Calculated properties

formula & space group & case & method & remark & result & experimental value \\
\hline
MnSrBaO$_{4}$ & No. 107 & aluminum substituting for manganese, 1 out of 4 & DD-RSH-CAM & - & theoretical largest gap near E$_{F}$ 1.659 eV; theoretical E$_{gap}$ (HOMO-LUMO) 0.944 eV; net spin magnetic moment per cell 2 μB; maximum spin magnetic moment on a single atom 3.015 μB & - \\
In$_{6}$PAs$_{3}$Sb$_{2}$ & No. 115 & - & HSE06 & - & theoretical largest gap near E$_{F}$ 0.224 eV; theoretical E$_{gap}$ (HOMO-LUMO) 0.224 eV & - \\
SrTa4O11 & P6322 & Nb substituting for Ta (site 2 of 2), 1 in 8 & r²SCAN0 & - & theoretical largest gap near E$_{F}$ 5.956 eV; theoretical E$_{gap}$ (HOMO-LUMO) 5.956 eV & - \\
Rb5Co2O4 & P-1 & - & HSE06 & doubtful & theoretical largest gap near E$_{F}$ 2.292 eV & - \\
MgCd3Te4 & I-42m & Ga substituting for Cd (site 1 of 2), 1 in 12 & PBE0 & doubtful & theoretical largest gap near E$_{F}$ 1.015 eV; net spin magnetic moment per cell 1 μB & - \\
RuLaBa$_{2}$O$_{6}$ & No. 2 & - & HSE06 & not the ground state & theoretical largest gap near E$_{F}$ 2.205 eV; theoretical E$_{gap}$ (HOMO-LUMO) 2.205 eV; maximum spin magnetic moment on a single atom 1.885 μB & ordered moment = 1.96 μB (powder, for Ru, neutron diffraction) \\
delafossite AlCuO$_{2}$ & No. 166 & iron substituting for copper, dopant: Fe, 14.3% & BLYP & - & theoretical largest gap near E$_{F}$ 0.622 eV; theoretical E$_{gap}$ (HOMO-LUMO) 0.000 eV & - \\
Pb$_{6}$STe$_{5}$ & No. 2 & neutral copper interstitial, 24 atoms per supercell & HSE06 & - & theoretical largest gap near E$_{F}$ 0.953 eV; theoretical E$_{gap}$ (HOMO-LUMO) 0.000 eV & - \\
chalcopyrite CdSiAs$_{2}$ & - & - & HSE06 & - & theoretical largest gap near E$_{F}$ 1.456 eV; theoretical E$_{gap}$ (HOMO-LUMO) 1.456 eV & band gap = 1.55 eV (chalcopyrite) \\
Al$_{4}$In$_{3}$As$_{5}$Sb$_{2}$ & No. 8 & - & HSE12s & - & theoretical largest gap near E$_{F}$ 0.991 eV; theoretical E$_{gap}$ (HOMO-LUMO) 0.991 eV & - \\
ordered CdS$_{0.6}$Se$_{0.4}$ & No. 5 & neutral selenium antisite on the sulfur site (site 2 of 2), 30 atoms per supercell & GW (G0W0@r²SCAN) & - & theoretical largest gap near E$_{F}$ 1.510 eV; theoretical E$_{gap}$ (HOMO-LUMO) 1.510 eV & - \\
orthorhombic MgGeN2 & Pna21 & As substituting for N (site 2 of 2), 1 in 16 & DD-r²SCANH & - & theoretical largest gap near E$_{F}$ 3.886 eV; theoretical E$_{gap}$ (HOMO-LUMO) 3.886 eV & MgGeN2 (Pna21): band gap = 4.28 eV (film, optical transmittance) \\
Tl$_{2}$SiSe$_{3}$ & No. 2 & neutral selenium antisite on the thallium site (8-fold site), 36 atoms per supercell & HSE06 & doubtful: a hybrid seldom loses a moment, so this one has probably kept a false state from its start & theoretical largest gap near E$_{F}$ 1.803 eV; theoretical E$_{gap}$ (HOMO-LUMO) 0.000 eV; net spin magnetic moment per cell 0.000 μB; maximum spin magnetic moment on a single atom 0.000 μB & undoped Tl2SiSe3 (phase not stated): band gap = 2.1 eV \\
Sr$_{2}$BaO & No. 227 & - & B1WC & doubtful & theoretical largest gap near E$_{F}$ 0.264 eV; theoretical E$_{gap}$ (HOMO-LUMO) 0.264 eV & - \\
VTe$_{2}$H & No. 160 & niobium substituting for vanadium, 1 out of 13 & rVV10 & - & theoretical largest gap near E$_{F}$ 0.626 eV; theoretical E$_{gap}$ (HOMO-LUMO) 0.626 eV & - \\
ordered MoS$_{0.5}$Se$_{1.5}$ & No. 25 & chromium substituting for molybdenum (site 3 of 4), 1 out of 8 & HLE17 & - & theoretical largest gap near E$_{F}$ 0.466 eV; theoretical E$_{gap}$ (HOMO-LUMO) 0.466 eV & - \\
Zn3SbI3 & Pm & neutral Zn-on-Sb antisite, 28-atom cell & HLE16 & doubtful & theoretical largest gap near E$_{F}$ 0.568 eV & - \\
ordered TiPtGe$_{0.4}$Si$_{0.6}$ & No. 44 & hafnium substituting for titanium (site 1 of 3), dopant: Hf, 20% & mTASK & - & theoretical largest gap near E$_{F}$ 1.474 eV; theoretical E$_{gap}$ (HOMO-LUMO) 1.474 eV & - \\
K2NiF4-type ZrBa$_{2}$O$_{4}$ & - & sodium substituting for barium, 1 out of 10 & r²SCANh & - & theoretical largest gap near E$_{F}$ 4.235 eV; theoretical E$_{gap}$ (HOMO-LUMO) 0.000 eV; maximum spin magnetic moment on a single atom 0.084 μB & - \\
SrZnOTe & P63mc & - & GW (G0W0@PBEsol) & - & theoretical largest gap near E$_{F}$ 2.956 eV; theoretical E$_{gap}$ (HOMO-LUMO) 2.956 eV & - \\
AgNCO & R-3 & Cr substituting for Ag, 1 in 6 & HSE06 & - & theoretical largest gap near E$_{F}$ 2.144 eV; theoretical E$_{gap}$ (HOMO-LUMO) 2.144 eV; net spin magnetic moment per cell 5 μB; maximum spin magnetic moment on a single atom 3.739 μB & - \\
ordered Mg$_{0.5}$Cd$_{0.25}$Zn$_{0.25}$Te & No. 38 & aluminum substituting for cadmium, 1 out of 4 & WC & - & theoretical largest gap near E$_{F}$ 1.248 eV; theoretical E$_{gap}$ (HOMO-LUMO) 0.000 eV & - \\
Sr3Fe3Si2SbO14 & P321 & Zn substituting for Fe, 1 in 6 & r2SCAN & not the ground state & theoretical largest gap near E$_{F}$ 1.163 eV; theoretical E$_{gap}$ (HOMO-LUMO) 0.019 eV & - \\
ordered Mg$_{0.5}$Cd$_{0.5}$Se$_{0.5}$Te$_{0.5}$ & No. 9 & neutral missing cadmium atom, 32 atoms per supercell & DD-RSH-CAM & - & theoretical largest gap near E$_{F}$ 2.474 eV; theoretical E$_{gap}$ (HOMO-LUMO) 2.474 eV & - \\